DFT results

AgGa2S3Br (Cm) by r2SCANh -> calculated bandgap 2.44 eV
AuBr4K5 (No. 12) by DFT-HSE06 -> calculated bandgap 4.00 eV
HgP3SbSn2Zn (No. 1) by PBE0 -> calculated bandgap 1.22 eV
BaNbO6ScSr (No. 146) by DFT-HSE06 -> calculated bandgap 4.45 eV
AlGd3S7V (No. 173) by DFT-HSE06 -> calculated bandgap 2.40 eV
IrKS2 (No. 160), +1.5% axial strain in the [0001] direction by DFT-HSE06 -> calculated bandgap 2.29 eV
zinc-blende MgSe (F-43m) by HSE06+D3 -> calculated bandgap 3.82 eV [lab value: band gap 4.05 eV (zinc blende, 300 K)]
Ba2CeS6U (No. 14) by DFT-HSE06 -> calculated bandgap 2.27 eV
I6LiTi2 (No. 2) by DFT-HSE06 -> calculated bandgap 1.20 eV
In3Rh2Sc2 (No. 12) by DFT-r2SCAN -> calculated bandgap 0.00 eV
BaPdN (P42/mmc) by DFT-HSE06 -> calculated bandgap 0.00 eV
B2EuRh3 (No. 191) by DFT-r2SCAN -> calculated bandgap 0.00 eV
HGaO2 (R-3m), on the lattice of HAlO2 by DFT-HSE06 -> calculated bandgap 6.41 eV [lab value: HGaO2 (Pnma): band gap 5.27 eV (film)]
NSiTi2 (No. 166) by r2SCAN+SOC -> calculated bandgap 0.00 eV
F6PbPt (No. 148), constrained to the PdPbF6 lattice by HSE12s (remark: doubtful: it relaxed to a cell whose proportions differ from the given one's by over 8%) -> calculated bandgap 4.82 eV
HfNa2S6Y2 (No. 12) by DFT-HSE06 -> calculated bandgap 2.95 eV